{"formula": "monoclinic P1 Sb2 Se1 Y4", "sg": "P2/m, No. 10", "xc": "r²SCAN+rVV10", "E above hull [meV/atom]": 43, "atomization energy per atom [eV atom⁻¹]": 5.35, "Fermi-level density of states [per eV per atom]": 0.23, "bare linear specific-heat coefficient γ_b [mJ/(mol K²)]": 4.40, "crystal density [g/cm³]": 5.61, "ΔH_f (incl. SOC) [eV atom⁻¹]": -1.695}
{"formula": "rhombohedral Cr1 Rh9 V1 W1", "sg": "R3m, No. 160", "xc": "r2SCAN", "E above hull [meV/atom]": 17, "atomization energy per atom [eV atom⁻¹]": 5.70, "Fermi-level density of states [per eV per atom]": 0.71, "bare linear specific-heat coefficient γ_b [mJ/(mol K²)]": 20.2, "crystal density [g/cm³]": 12.24, "ΔH_f (incl. SOC) [eV atom⁻¹]": -0.268}
{"formula": "FePt2", "sg": "P-62m", "xc": "r2SCAN", "E above hull [meV/atom]": 41, "atomization energy per atom [eV atom⁻¹]": 5.61, "Fermi-level density of states [per eV per atom]": 0.55, "bare linear specific-heat coefficient γ_b [mJ/(mol K²)]": 3.93, "crystal density [g/cm³]": 17.08, "ΔH_f (incl. SOC) [eV atom⁻¹]": -0.247}
{"formula": "orthorhombic Au3 Mn2 Pd7", "sg": "Fmmm, No. 69", "xc": "r2SCAN", "E above hull [meV/atom]": 10, "atomization energy per atom [eV atom⁻¹]": 4.08, "Fermi-level density of states [per eV per atom]": 0.53, "bare linear specific-heat coefficient γ_b [mJ/(mol K²)]": 15.0, "crystal density [g/cm³]": 12.87, "ΔH_f (incl. SOC) [eV atom⁻¹]": -0.297}
{"formula": "orthorhombic Ca3 Mg9 Zn2", "sg": "Immm, No. 71", "xc": "r2SCAN", "E above hull [meV/atom]": 83, "atomization energy per atom [eV atom⁻¹]": 1.80, "Fermi-level density of states [per eV per atom]": 0.55, "bare linear specific-heat coefficient γ_b [mJ/(mol K²)]": 18.1, "crystal density [g/cm³]": 2.22}
{"formula": "monoclinic ordered Ta₂.₅Nb₂.₅Rh", "sg": "C2/m, No. 12", "xc": "r2SCAN", "E above hull [meV/atom]": 50, "atomization energy per atom [eV atom⁻¹]": 7.10, "Fermi-level density of states [per eV per atom]": 0.61, "bare linear specific-heat coefficient γ_b [mJ/(mol K²)]": 8.64, "crystal density [g/cm³]": 12.65, "ΔH_f (incl. SOC) [eV atom⁻¹]": -0.201}
{"formula": "orthorhombic La1 Rh6 Y5", "sg": "Immm, No. 71", "xc": "r2SCAN", "E above hull [meV/atom]": 41, "atomization energy per atom [eV atom⁻¹]": 5.59, "Fermi-level density of states [per eV per atom]": 0.51, "bare linear specific-heat coefficient γ_b [mJ/(mol K²)]": 14.4, "crystal density [g/cm³]": 8.13}
{"formula": "Y3Mg3PdCu2", "sg": "P-62m", "xc": "r2SCAN", "E above hull [meV/atom]": 18, "atomization energy per atom [eV atom⁻¹]": 3.62, "Fermi-level density of states [per eV per atom]": 0.97, "bare linear specific-heat coefficient γ_b [mJ/(mol K²)]": 20.70, "crystal density [g/cm³]": 4.91}
{"formula": "orthorhombic Ga1 Mg4", "sg": "Imma, No. 74", "xc": "r2SCAN", "E above hull [meV/atom]": 109, "atomization energy per atom [eV atom⁻¹]": 1.93, "Fermi-level density of states [per eV per atom]": 0.34, "bare linear specific-heat coefficient γ_b [mJ/(mol K²)]": 4.05, "crystal density [g/cm³]": 2.67}
{"formula": "orthorhombic ordered V₃Ga₀.₇₅Al₀.₂₅", "sg": "Pmmm, No. 47", "xc": "r2SCAN", "E above hull [meV/atom]": 49, "atomization energy per atom [eV atom⁻¹]": 4.49, "Fermi-level density of states [per eV per atom]": 0.71, "bare linear specific-heat coefficient γ_b [mJ/(mol K²)]": 6.72, "crystal density [g/cm³]": 6.34}
{"formula": "rhombohedral Ir1 Ni8 Sc3", "sg": "R3m, No. 160", "xc": "r2SCAN", "E above hull [meV/atom]": 46, "atomization energy per atom [eV atom⁻¹]": 5.12, "Fermi-level density of states [per eV per atom]": 0.85, "bare linear specific-heat coefficient γ_b [mJ/(mol K²)]": 23.9, "crystal density [g/cm³]": 8.51, "ΔH_f (incl. SOC) [eV atom⁻¹]": -0.415}
{"formula": "TiNi2Rh", "sg": "P4/mmm", "xc": "r2SCAN", "E above hull [meV/atom]": 0.0, "atomization energy per atom [eV atom⁻¹]": 5.41, "Fermi-level density of states [per eV per atom]": 0.46, "bare linear specific-heat coefficient γ_b [mJ/(mol K²)]": 4.36, "crystal density [g/cm³]": 9.03}
{"formula": "triclinic Ag1 Cl6 Mn1 Na2", "sg": "P1, No. 1", "xc": "r²SCAN+U", "E above hull [meV/atom]": 13, "Fermi-level density of states [per eV per atom]": 0.14, "bare linear specific-heat coefficient γ_b [mJ/(mol K²)]": 3.2, "crystal density [g/cm³]": 3.01}
{"formula": "CaLa2Au2", "sg": "P4/mbm", "xc": "r2SCAN", "E above hull [meV/atom]": 6, "atomization energy per atom [eV atom⁻¹]": 4.10, "Fermi-level density of states [per eV per atom]": 1.21, "bare linear specific-heat coefficient γ_b [mJ/(mol K²)]": 14.20, "crystal density [g/cm³]": 8.16, "ΔH_f (incl. SOC) [eV atom⁻¹]": -0.763}
{"formula": "monoclinic Hf4 In5 Rh2", "sg": "P2/m, No. 10", "xc": "r2SCAN", "E above hull [meV/atom]": 20, "atomization energy per atom [eV atom⁻¹]": 4.91, "Fermi-level density of states [per eV per atom]": 0.38, "bare linear specific-heat coefficient γ_b [mJ/(mol K²)]": 9.9, "crystal density [g/cm³]": 10.86, "ΔH_f (incl. SOC) [eV atom⁻¹]": -0.522}
{"formula": "orthorhombic Au1 Mg3 Rh2", "sg": "Cmmm, No. 65", "xc": "r2SCAN", "E above hull [meV/atom]": 0.0, "atomization energy per atom [eV atom⁻¹]": 3.82, "Fermi-level density of states [per eV per atom]": 0.23, "bare linear specific-heat coefficient γ_b [mJ/(mol K²)]": 3.18, "crystal density [g/cm³]": 8.53, "ΔH_f (incl. SOC) [eV atom⁻¹]": -0.580}
{"formula": "tetragonal Ba1 Rh4 Sn6", "sg": "I4̄2m, No. 121", "xc": "r2SCAN", "E above hull [meV/atom]": 0.0, "atomization energy per atom [eV atom⁻¹]": 4.51, "Fermi-level density of states [per eV per atom]": 0.29, "bare linear specific-heat coefficient γ_b [mJ/(mol K²)]": 7.5, "crystal density [g/cm³]": 8.63, "ΔH_f (incl. SOC) [eV atom⁻¹]": -0.564}
{"formula": "orthorhombic Ba1 Ca2 Zn2", "sg": "Cmmm, No. 65", "xc": "r2SCAN", "E above hull [meV/atom]": 22, "atomization energy per atom [eV atom⁻¹]": 2.01, "Fermi-level density of states [per eV per atom]": 0.84, "bare linear specific-heat coefficient γ_b [mJ/(mol K²)]": 9.85, "crystal density [g/cm³]": 3.45}
{"formula": "orthorhombic Co4 Ge2 Si2 Ti3", "sg": "Immm, No. 71", "xc": "r2SCAN", "E above hull [meV/atom]": 17, "atomization energy per atom [eV atom⁻¹]": 5.15, "Fermi-level density of states [per eV per atom]": 0.45, "bare linear specific-heat coefficient γ_b [mJ/(mol K²)]": 11.7, "crystal density [g/cm³]": 6.70}
{"formula": "orthorhombic Mn1 S4 Zn1 Zr1", "sg": "Imma, No. 74", "xc": "r2SCAN", "E above hull [meV/atom]": 52, "atomization energy per atom [eV atom⁻¹]": 4.49, "Fermi-level density of states [per eV per atom]": 0.06, "bare linear specific-heat coefficient γ_b [mJ/(mol K²)]": 1.05, "crystal density [g/cm³]": 3.94}
{"formula": "Cu2SnSe2S", "sg": "Cmc21", "xc": "r2SCAN", "E above hull [meV/atom]": 40, "atomization energy per atom [eV atom⁻¹]": 3.52, "Fermi-level density of states [per eV per atom]": 0.006, "bare linear specific-heat coefficient γ_b [mJ/(mol K²)]": 0.078, "crystal density [g/cm³]": 5.44, "ΔH_f (incl. SOC) [eV atom⁻¹]": -0.344}
{"formula": "tetragonal TaSb₂ (tantalum diantimonide)", "sg": "I4/mcm, No. 140", "xc": "r2SCAN", "E above hull [meV/atom]": 115, "atomization energy per atom [eV atom⁻¹]": 4.41, "Fermi-level density of states [per eV per atom]": 0.59, "bare linear specific-heat coefficient γ_b [mJ/(mol K²)]": 4.17, "crystal density [g/cm³]": 10.65, "ΔH_f (incl. SOC) [eV atom⁻¹]": -0.062, "measured": "TaSb2 (C2/m): Sommerfeld coefficient 1.2 mJ/(mol K²) (below 10 K, from the heat capacity, on a single crystal)"}
{"formula": "tetragonal Au1 Ga10 La2", "sg": "I4/mmm, No. 139", "xc": "r2SCAN", "E above hull [meV/atom]": 0.0, "atomization energy per atom [eV atom⁻¹]": 3.56, "Fermi-level density of states [per eV per atom]": 0.25, "bare linear specific-heat coefficient γ_b [mJ/(mol K²)]": 7.7, "crystal density [g/cm³]": 7.49, "ΔH_f (incl. SOC) [eV atom⁻¹]": -0.518}
{"formula": "hexagonal Pt3 Sr2 Zn6", "sg": "P6̄2m, No. 189", "xc": "r2SCAN", "E above hull [meV/atom]": 71, "atomization energy per atom [eV atom⁻¹]": 3.24, "Fermi-level density of states [per eV per atom]": 0.34, "bare linear specific-heat coefficient γ_b [mJ/(mol K²)]": 8.8, "crystal density [g/cm³]": 8.85, "ΔH_f (incl. SOC) [eV atom⁻¹]": -0.538}